Simulation summary

GGA-PBEsol predicts that the point defect Zn(Si)⁰ (next to 1 Si and 2 Zn) in monoclinic Zn2Y3Si4 in C2/m (periodic cell with 27 atoms) has a density of states within about 0.4 eV of the Fermi level of 0.357 states/eV per atom.
HISS predicts that Sr2NaLaIr in P4/mmm has a volume of 41 Å³/atom.
r²SCAN predicts that Ba2SrAl2Ge2 in Immm has a mean Bader charge (Ba) of 1.13 e, a mean Bader charge (Sr) of 1.35 e and a mean Bader charge (Ge) of -2.15 e.
r2SCAN+rVV10 gives monoclinic Ag2VAs2 in C2/m a volume of 17 Å³/atom.
r2SCAN+U predicts that monoclinic Mn2Sr2BaSi4O14 in C2 (absolute temperature 600 K) has a cubic forces at classical thermal displacements percent of harmonic of 20, a four phonon percent of heat carrying phonons scattering of 12 and a tunnelling percent of conductivity of 33.
r2SCAN+rVV10 gives tetragonal CuCs2Br5 in I4mm an electrons per atom (filled shells, Cs 5p) of 6.0, a band centre from the valence band top (filled shells, Cs 5p) of -6.94 eV, an electrons per atom (filled shells, Cu 3d) of 9.4, a band centre from the valence band top (filled shells, Cu 3d) of -2.74 eV, an electrons per atom (filled shells, Br 4p) of 5.5 and a band centre from the valence band top (filled shells, Br 4p) of -1.75 eV.
r2SCAN+rVV10 predicts that orthorhombic Bi2AgCa3 in Pnma has an energy above hull of 74 meV/atom, a cohesive energy of 3.29 eV/atom, a density of 5.96 g/cm³ and a formation energy with spin-orbit coupling of -0.784 eV/atom.
r2SCAN+rVV10 predicts that NbPtS2Te2 in P2/m (remark: doubtful: it relaxed to a cell whose proportions differ from the given one's by over 8%) has a density of states within about 0.2 eV of the Fermi level of 0.673 states/eV per atom.
r²SCAN gives the (0 1 0) face of orthorhombic SnZnN2 in Pmc21 a surface ionization energy of 5.6 eV.
r2SCAN+rVV10 predicts that trigonal Cd2BaCl6 in P-31m has a volume of 29 Å³/atom.
r²SCAN gives orthorhombic Pd2ZrMg2 in Cmmm a resistivity times mean free path along worst axis of 11.5 ×10⁻¹⁶ Ω m².
HSE gives chalcopyrite AlAgS2 (+1% biaxial strain parallel to (100)) a computed band gap of 3.1 eV. Experiment gives unstrained AlAgS2 (chalcopyrite, I-42d) a band gap of 3.13 eV.
HSE predicts that tetragonal MgK2GeTe4 in I-42m has a computed band gap of 1.5 eV.
r²SCAN predicts that scheelite LuPO4 has an electrons per atom (filled shells, O 2p) of 5.0 and a band centre from the valence band top (filled shells, O 2p) of -2.87 eV.
r2SCAN+rVV10 predicts that Fm-3m NaBr(100) on P63/mmc CaIn2P2(10-10) has a work of separation of 0.284 J/m², a shortest distance across of 2.91 Å and an interface dipole of -1.01 eV.
r2SCAN+rVV10 predicts that BiSbS3 in Pnma has a formation energy of -0.4 eV/atom.
r2SCAN+SOC predicts that holes in Ba8Bi4H2O in I4/mmm (remark: The undoped crystal's own electrons and holes change the coefficient by 10 μV/K or more up to 10¹⁸ per cm³ at 600 K and up to 10¹⁹ at 900 K, and the second set's often at heavier doping and lower temperature too. Those values hang on the gap, and on giving electrons and holes the same relaxation time. r2SCAN usually makes a gap too narrow) has a Seebeck coefficient at 300 K (doping 1e+18 per cm³) of 344 μV/K, a Seebeck coefficient at 300 K (doping 1e+19 per cm³) of 161 μV/K and a Seebeck coefficient at 300 K (doping 1e+20 per cm³) of 53 μV/K.
r²SCAN predicts that cubic Bi3Zr4 in I-43d has a formation energy of -0.4 eV/atom.
r2SCAN+rVV10 predicts that monoclinic C15H11F3N2O2Pd in Cc has a distance to the next valence band of 0.00 eV.
HSE predicts that cubic V2Sc2O7 in Fd-3m has a computed band gap of 2.2 eV.
r2SCAN+rVV10 gives triclinic C16H20N10O4S2Zn in P-1 a mean electron effective mass of 7.40 m_e.
r²SCAN predicts that orthorhombic Pd4Hf3P3 in Pnma has an elastic constant (C44) of 88.9 GPa, an elastic constant (C55) of 66.0 GPa and an elastic constant (C66) of 97.6 GPa.
r2SCAN+rVV10 gives monoclinic KSbS2 in C2/c a density of 3.26 g/cm³, an energy above competing phases of -24 meV/atom and a cohesive energy of 3.34 eV/atom. In the lab, it shows a density of 3.19 g/cm³ (direct density measurement).
r²SCAN predicts that NaAuO2 in Cmcm has an electron Frohlich coupling of 2.36, an electron polaron binding of 100 meV, an electron polaron mass of 1.5 m_e, a hole Frohlich coupling of 3.40, a hole polaron binding of 151 meV and a hole polaron mass of 4.4 m_e.
HSE predicts that interstitial Si (Si(i)) diffusion in ZnSe (doubly positive) has a migration barrier (in all three dimensions) of 0.71 eV.
r2SCAN+U gives triclinic MnCoP2O7 in P1 a highest phonon frequency of 1219 cm-1, a highest longitudinal phonon frequency at gamma of 1208 cm-1, a mean phonon frequency of 479 cm-1, a Debye temperature of the mean phonon frequency of 920 K, a widest phonon gap of 207 cm-1 and a zero point energy of 89.2 meV/atom.
r2SCAN+U+rVV10 predicts that TiO2 in Pmmn has a net magnetic moment of 0.0 μB/atom.
HISS predicts that monoclinic Al2GaN3 in Cc has a computed smallest direct gap of 5.353 eV. In the lab, Al2GaN3 (alloy, P63mc) shows a band gap of 4.87 eV (film, optical transmittance and reflectance).
r²SCAN predicts that hexagonal Pb3CoZr5 in P63/mcm has a log moment slope with log volume of 1.17 and a hydrostatic bulk modulus of 105 GPa.
r²SCAN predicts that monoclinic Cr2W6V3 in C2/m has an electrons per atom (filled shells, V 3d) of 3.9, a band centre from the Fermi level (filled shells, V 3d) of -1.63 eV, an electrons per atom (filled shells, W 5d) of 5.0, a band centre from the Fermi level (filled shells, W 5d) of -2.68 eV, an electrons per atom (filled shells, Cr 3d) of 5.1 and a band centre from the Fermi level (filled shells, Cr 3d) of -1.97 eV.
r²SCAN predicts that hexagonal SnAlBa in P-6m2 has a nearest neighbours (Al–Sn) of 2.68 Å and a nearest neighbours (Ba–Al) of 3.74 Å.
r²SCAN gives tetragonal WYO4 in I41/a (pressurized to 3 GPa) a density of states within about 0.4 eV of the Fermi level of 0.507 states/eV per atom.